[LDA] KMgBi in P4/nmm, under 4 GPa: cell volume per atom = 28.0 Å³ per atom
[r2SCAN+rVV10] Cs2Y7CBr18 in R-3: cell volume per atom = 31.4 Å³ per atom
[HSE06] alpha-europium(II) metaborate: cell volume per atom = 12.5 Å³ per atom; vs experiment: volume = 12.34 Å³/atom (diffraction)
[r2SCAN+rVV10] GdSiBr in P-3m1: cell volume per atom = 24.9 Å³ per atom
[r2SCAN+rVV10] lanthanum yttriate in P2₁/m: cell volume per atom = 18.5 Å³ per atom
[r2SCAN] K₃Sc(BO₃)₂ in P-3m1: cell volume per atom = 13.9 Å³ per atom
[r2SCAN] Zr2Ir2Au in P4/mbm: cell volume per atom = 18.3 Å³ per atom
[r2SCAN] Y3NiSi3 in C2/m: cell volume per atom = 19.7 Å³ per atom
[PBEsol] Pb5SSe3Te in R3m: cell volume per atom = 28.8 Å³ per atom
[r2SCAN-L] ScHfN2 in P4/mmm: cell volume per atom = 11.4 Å³ per atom
[PET-OMat-S (machine-learned potential)] ZrAuCuIn in F-43m: cell volume per atom = 18.4 Å³ per atom
[r2SCAN] π-gadolinium orthoborate in C2/c: cell volume per atom = 11.3 Å³ per atom; vs experiment: volume = 11.34 Å³/atom (293 K, diffraction)
[PBEsol] Ta2CrOs in P4/mmm: cell volume per atom = 15.0 Å³ per atom
[r2SCAN+rVV10] MgZr₂O₅ in Cmcm: cell volume per atom = 13.4 Å³ per atom
[r2SCAN] BaAl₂Ti₂O₈ in P-3: cell volume per atom = 16.4 Å³ per atom
[r2SCAN] Cs₂ZnOF₂ in Cmcm: cell volume per atom = 23.5 Å³ per atom
[r2SCAN] EuGaAl₃ in I4mm: cell volume per atom = 20.4 Å³ per atom
[r2SCAN] ScPtAu₇ in Imm2: cell volume per atom = 17.4 Å³ per atom
[r2SCAN+U] YbV(AsO₄)₂ in C2/m: cell volume per atom = 12.7 Å³ per atom
[r2SCAN+D3(BJ)] Hf₂VS₆ in R-3: cell volume per atom = 20.5 Å³ per atom
[r2SCAN] lithium metaphosphate in P2₁/c: cell volume per atom = 11.9 Å³ per atom; vs experiment: volume = 11.91 Å³/atom (diffraction)
[PET-MAD-S 1.6 (machine-learned potential)] Sr₄S₂BrCl₃ in Cm: cell volume per atom = 31.1 Å³ per atom
[r2SCAN+rVV10] CsBr₂Cl₆ in C2/c: cell volume per atom = 30.4 Å³ per atom
[r2SCAN] SrMg₄Ga in Cmcm: cell volume per atom = 25.7 Å³ per atom
[r2SCAN] Pd₂SnSi in Pmn2₁: cell volume per atom = 17.0 Å³ per atom
[r2SCAN] BaAuZn2Ge in I4mm: cell volume per atom = 22.0 Å³ per atom
[r2SCAN+rVV10] LaBi₂ in Pnnm: cell volume per atom = 32.0 Å³ per atom
[r2SCAN] MgGaAlTe4 in I-4: cell volume per atom = 32.8 Å³ per atom
[r2SCAN+rVV10] Hg₂CdTe₂S in I-4m2: cell volume per atom = 31.4 Å³ per atom
[PBEsol] zinc monoselenide in Fm-3m, under 2 GPa: cell volume per atom = 17.9 Å³ per atom; vs experiment: ZnSe (F-43m) at ambient pressure: volume = 22.55 Å³/atom (diffraction)
[r2SCAN+D3(BJ)-ATM] Mg₂ScWO₆ in C2/m: cell volume per atom = 11.0 Å³ per atom
[r2SCAN] Sr₂NiO₄ in Fd-3m: cell volume per atom = 15.2 Å³ per atom